{"formula": "C", "sg": "Fd-3m", "xc": "revPBE", "unit-cell edge length a [angstrom]": 3.584, "experiment": "a = 3.567 Å (diamond, 298 K, natural specimen, X-ray diffraction)"}
{"formula": "ordered CsLaTe0.5Se1.5", "sg": "P3m1", "case": "(11-20) plane strained biaxially by +2%", "xc": "HSE06", "unit-cell edge length a [angstrom]": 4.591, "lattice constant c [angstrom]": 17.35, "ρ [g cm⁻³]": 4.843, "average nearest-neighbor distance [angstrom]": 3.241, "min. Te–1NN distance [angstrom]": 3.228, "distance from tellurium to the furthest atom in its first coordination sphere [angstrom]": 3.249}
{"formula": "P3Pd7ScSr2", "sg": "I-4m2", "xc": "r2SCAN", "unit-cell edge length a [angstrom]": 4.166, "lattice constant c [angstrom]": 26.78}
{"formula": "BBe2F2KO3", "sg": "R-3c", "xc": "r2SCAN", "unit-cell edge length a [angstrom]": 4.430, "lattice constant c [angstrom]": 36.86, "ρ [g cm⁻³]": 2.448, "average nearest-neighbor distance [angstrom]": 1.591, "minimum Be–neighbor distance d_min [angstrom]": 1.523, "experiment": "a = 4.429, c = 37.11 Å (R-3c layered structure, 300 K, synchrotron powder XRD); BBe2F2KO3 (R32): density 2.4 g/cm³ (single crystal)"}
{"formula": "Ba3O9Ti2Zr", "sg": "Amm2", "case": "(001) plane strained biaxially by +0.5%", "xc": "PBEsol", "unit-cell edge length a [angstrom]": 4.083, "unit cell dimension b [angstrom]": 5.736, "lattice constant c [angstrom]": 17.06, "ρ [g cm⁻³]": 6.175, "average nearest-neighbor distance [angstrom]": 2.146, "min. Ti–1NN distance [angstrom]": 1.935}
{"formula": "Y3PTe2", "sg": "P-3m1", "xc": "r2SCAN", "unit-cell edge length a [angstrom]": 4.188, "lattice constant c [angstrom]": 10.70, "ρ [g cm⁻³]": 5.650, "average nearest-neighbor distance [angstrom]": 2.936, "average nearest-neighbor distance around P (CN = 6) [angstrom]": 2.809}
{"formula": "AlO5Ti2", "sg": "Cmcm", "xc": "r2SCAN", "unit-cell edge length a [angstrom]": 3.774, "unit cell dimension b [angstrom]": 9.488, "lattice constant c [angstrom]": 9.659, "ρ [g cm⁻³]": 3.893, "average nearest-neighbor distance [angstrom]": 1.889}
{"formula": "Sc8Cd3Ag", "sg": "C2/m", "xc": "r2SCAN", "unit-cell edge length a [angstrom]": 9.243, "unit cell dimension b [angstrom]": 9.246, "lattice constant c [angstrom]": 6.794, "ρ [g cm⁻³]": 4.893, "average nearest-neighbor distance [angstrom]": 3.050, "∠(a, c) of the conventional cell [degrees]": 109.8}